Computed values

* Li₄Au₅ in I4/mmm, no. 139: DFT-r2SCAN plasma energy ħω_p 4.80 eV, square root of the mean-square Fermi velocity 8.72 ×10⁵ m/s, resistivity–mean free path product (ρλ) 19.3 ×10⁻¹⁶ Ω m², ω_p,min 4.56 eV, maximum plasma frequency 5.25 eV, ρλ along the most favorable axis 15.8 ×10⁻¹⁶ Ω m²
* Ti₃NbMn in C2/m, no. 12: DFT-r2SCAN orbital-resolved DOS at E_F for Ti 3d (eV⁻¹ per Ti atom) 0.96, orbital-resolved DOS at E_F for Nb 4d (eV⁻¹ per Nb atom) 1.01, orbital-resolved DOS at E_F for Mn 3d (eV⁻¹ per Mn atom) 0.41
* Rh(111) bonded to Ga₂O₃(100) (β-gallia structure): r2SCAN+rVV10 (remark: this method failed a lab check: a work of adhesion's change between two substrates) W_sep 0.99 J/m2, work of adhesion (capped at twice the metal surface energy) 0.99 J/m2, contact angle 129 °
* Th₂N₂Te(103) grown on CdZnTe₂(112) [zincblende (110)]: r2SCAN+rVV10 W_sep 0.75 J/m2, shortest film–substrate distance 1.97 Å, interface dipole -1.14 eV
* CrVCl₄ in C2/c, no. 15: DFT-HSE06 max abs(m) in Cr atomic spheres 3.46 μB, max abs(m) in V atomic spheres 2.49 μB
* ZrN(100) grown on LaSn₃(100), coincidence cell 3: r2SCAN+rVV10 W_sep 1.61 J/m2, shortest film–substrate distance 3.09 Å, junction contact potential -2.35 eV
* Hf₃GeO₈ in P4̄3m, no. 215, Geᵢ: r2SCAN with HSE06 band edges zero-phonon transition energy for hole capture by the q = -1 defect 3.99 eV, relaxation energy E_rel (hole capture, initial charge -1) 1.30 eV, peak emission energy E_em for hole capture at charge -1 (if radiative) 2.68 eV, PL FWHM (300 K, hole capture, initial charge -1) 0.68 eV
* NbV₂Ga₄ in I4/mmm, no. 139: DFT-r2SCAN cell volume per atom 15.0 Å^3/atom
* BaTi₆O₁₂ in C2/m, no. 12: r2SCAN+U EFG tensor eigenvalue V_zz for Ba 14.8 ×10²¹ V/m², η_Q(Ba) 0.04, modulus of the barium nuclear quadrupole coupling e²Qq/h 84.4 MHz, maximum barium nuclear quadrupole resonance (NQR) frequency 42.2 MHz
* Pb₃Sn₂SSe₄ in R3m, no. 160: DFT-HSE06 (remark: doubtful: it includes the strain energy of another functional's geometry) ΔE_f -0.51 eV atom⁻¹
* NbSe₃ in P2₁/m, no. 11: revPBE (remark: it relaxed far from the starting structure; from a calculation that gave no moduli) elastic stiffness coefficient c11 1.0 GPa, elastic stiffness coefficient c12 1.3 GPa, elastic stiffness coefficient c13 5.2 GPa, elastic stiffness coefficient c33 39.6 GPa, elastic stiffness coefficient c44 20.3 GPa, elastic stiffness coefficient c66 2.7 GPa
* zinc-blende BAs, As_B: DFT-HSE06 (+/2+) CTL above the VBM 0.83 eV, (+/2+) CTL below the CBM 1.00 eV, (0/+) CTL above the VBM 1.30 eV, (0/+) CTL below the CBM 0.53 eV
* BaMg4Te4S in P213: DFT-HSE06 calculated band gap 3.25 eV
* NaPrO₂ in I4₁/amd, no. 141, calculated at 600 K: DFT-r2SCAN third-order force as a percentage of the second-order force for classical thermal displacements 25, percent of heat-carrying phonon scattering due to four-phonon processes 26, Wigner coherence term as a percentage of total κ_L 16
* X2-Y2SiO5 in C2/c: DFT (LDA) ε_∞ 3.59 [observed: electronic permittivity 3.11 (least principal value, infrared generalized ellipsometry)]
* C₂₀H₁₈Cr in P2₁/c, no. 14: r2SCAN+rVV10 average atomic basin volume of chromium from Bader analysis 13.8 Å³, average atomic basin volume of carbon from Bader analysis 11.2 Å³, average atomic basin volume of hydrogen from Bader analysis 7.0 Å³